Computed values

r2SCAN meta-GGA run on MnBe2P2 (P42/nmc) finished: highest magnetic moment on any atom = 3.97 Bohr magnetons, saturation magnetization = 0.00 T, lowest energy among non-FM spin configurations, referenced to FM = -204 meV per magnetic atom
r2SCAN meta-GGA run on Sc5Ag (P4/mmm) finished: net magnetic moment μ = 0.19 μB/atom
r2SCAN with HSE06 band edges run on YNi/SiGe(001) Schottky junction (remark: this method failed its lab check) finished: n-type Schottky barrier height = 0.54 eV, p-type Schottky barrier height = 0.50 eV
DFT-LDA run on SrSnSeTe (Pmm2), neutral Sn on the Sr site, 32-atom simulation cell, with respect to the elemental phases (remark: doubtful: it includes the strain energy of another functional's geometry) finished: E_form = 3.60 eV
r2SCAN and HSE06 run on indium aluminum iridium oxide (InAlIrO6) (P-31c) finished: static k value = 17.5
r2SCAN meta-GGA run on intermetallic ScNi2Al (Fm-3m), (111)-oriented surface, Sc termination above Ni finished: vacuum work function = 2.65 eV
r2SCAN meta-GGA run on manganese hafnium sulfide (MnHf2S4) (C2/m) finished: net magnetic moment μ = 0.00 μB/atom
r2SCAN shifted to the HSE06 gap run on InAl3(BO3)4 (R32) finished: n(E ⊥ c) at 589 nm = 1.78, refractive index at 589 nm for light polarized along c = 1.70
r2SCAN meta-GGA run on A15 V3Sb finished: N(E_F) including spin-orbit coupling = 0.42 per eV per atom
r2SCAN meta-GGA run on Mn2Ga5 (P4/mbm), at 300 K finished: median speed of heat-carrying phonons along the highest-κ direction = 1.6 km s⁻¹, median heat-carrier lifetime in the most thermally conductive direction = 3.9 ps
DFT (PBEsol) run on intermetallic Mg4LaCd (P4/mmm) finished: lowest zone-center optical phonon frequency (negative if imaginary) = 64.27 cm⁻¹
r2SCAN meta-GGA run on YCuAg (C2/m) finished: mean net atomic charge of Y from Bader analysis = 1.66 e, mean net atomic charge of Cu from Bader analysis = -0.80 e, mean net atomic charge of Ag from Bader analysis = -0.86 e
r2SCAN meta-GGA run on thorium brannerite (ThTi2O6) finished: a-axis lattice thermal conductivity at 300 K (r2SCAN, phonon BTE) = 3.22 W/m·K, b-axis lattice thermal conductivity at 300 K from the Boltzmann transport equation with r2SCAN = 5.28 W/m·K, c-axis κ_lat at 300 K from first-principles Boltzmann transport (r²SCAN) = 3.08 W/m·K, phonon mean free path at 50% cumulative lattice thermal conductivity at 300 K (BTE, r2SCAN) = 32.8 nm, direction-averaged phonon thermal conductivity of the isotopically pure crystal at 300 K from the Boltzmann transport equation with r2SCAN = 3.99 W/m·K, four-phonon scattering rate of heat-carrying phonons normalized to their total rate at 300 K (Boltzmann equation, r2SCAN functional) = 16.3 %
MACE-MPA-0 (machine-learned potential) run on sodium scandium tantalum oxide (NaScTa2O6) (Fm-3m) finished: arithmetic mean of the Voigt and Reuss shear moduli = 61.30 GPa, modulus of elasticity (Hill average) = 167.4 GPa, single-crystal elastic constant C11 = 434.1 GPa, single-crystal elastic constant C12 = 93.70 GPa, single-crystal elastic constant C44 = 25.80 GPa, Poisson's ratio from the Hill-averaged bulk and shear moduli = 0.365
r2SCAN+rVV10 run on BaAgAuGeSe4 (C2) finished: electron effective mass m* = 0.53 m_e
r2SCAN meta-GGA run on polar orthorhombic HfO2 (Pca2_1), (100)-oriented surface, O termination above O and Hf finished: outward displacement of the outermost O atoms relative to the slab centre = -0.16 Å
r2SCAN meta-GGA run on Cr3Si/GaAs(001) Schottky junction finished: interfacial energy γ = 2.12 J/m²
PET-OMAD-S+D3(BJ) (machine-learned potential) run on KAsF6 (R-3) finished: atomic volume = 15.5 Å^3/atom; vs measured: KAsF6 (R-3m): volume 14.11 Å³/atom (diffraction)
r2SCAN+U run on A-site-ordered perovskite BaLaCo2O6 (P4/mmm) finished: formation energy per atom = -2.18 eV atom⁻¹
HSE06 with spin–orbit coupling run on junction between Zn0.625Cd0.375Te and GaSb on GaSb(110) finished: valence band discontinuity ΔE_v (positive if higher in Zn0.625Cd0.375Te) = -0.645 eV, computed bandgap of Zn0.625Cd0.375Te = 1.626 eV, computed bandgap of GaSb = 0.593 eV
r2SCAN+U run on Pb2Cu(AsO4)2 (C2/m) finished: magnitude of the Cu spin magnetic moment with spin-orbit coupling = 0.70 Bohr magnetons
r2SCANh run on hexagonal FeInO3 finished: computed VBM–CBM gap = 2.57 eV
r2SCAN meta-GGA run on Ba2Nb2O7 (Cmc21), (100) surface, ending in Ba2Nb2O7 over Ba2Nb2O7 finished: surface energy γ = 0.87 J/m²
HSE06 hybrid DFT run on RbLiF3 (P21/c) finished: computed VBM–CBM gap = 2.68 eV
r2SCAN+rVV10 run on CsMgBiPo3 (P2_1/m) finished: EFG tensor eigenvalue V_zz for Cs = -3.09 ×10²¹ V/m², electric field gradient asymmetry η at the cesium nucleus = 0.45, unsigned quadrupole coupling constant (QCC) of Cs = 0.256 MHz, highest zero-field quadrupole resonance frequency of the Cs nuclei = 0.054 MHz, EFG tensor eigenvalue V_zz for Mg = -0.44 ×10²¹ V/m², electric field gradient asymmetry η at the magnesium nucleus = 0.48
r2SCAN+U+rVV10 run on Co2InBr8 (C2/m) finished: hole effective mass along the b axis = 0.61 m_e, effective hole mass along a direction tilted 16° from the normal to the b–c plane = 7.4 m_e, hole eff. mass (16° from c) = 22 m_e
HSE06 hybrid DFT run on C17H20O3 (P-1) finished: computed direct gap E_g^dir = 4.20 eV, computed SOC-corrected band gap = 4.20 eV
r2SCAN meta-GGA run on MnRh2Al8 (Immm) finished: Mn 3d PDOS at E_F (states/eV/Mn atom) = 0.32, Rh 4d PDOS at E_F (states/eV/Rh atom) = 0.22, Al 3p PDOS at E_F (states/eV/Al atom) = 0.15
MACE-MPA-0 (machine-learned potential) run on intermetallic Ti4CuAg (P4/mmm) finished: formation energy per atom = -0.09 eV atom⁻¹
r2SCAN meta-GGA run on NaCl-type ThP finished: Th 6d PDOS at E_F (states/eV/Th atom) = 0.67, Th 5f PDOS at E_F (states/eV/Th atom) = 0.38, P 3p PDOS at E_F (states/eV/P atom) = 0.091
r2SCAN meta-GGA run on Y2Rh2Sn (C2/c) finished: real part ε_1 of the complex permittivity for 633 nm light = 0.16, imaginary dielectric function ε_2(633 nm) = 18
r2SCAN meta-GGA run on mercury cadmium oxide (HgCdO2) (R-3m) (remark: without LO-TO splitting) finished: highest optical phonon frequency at Γ = 651 cm⁻¹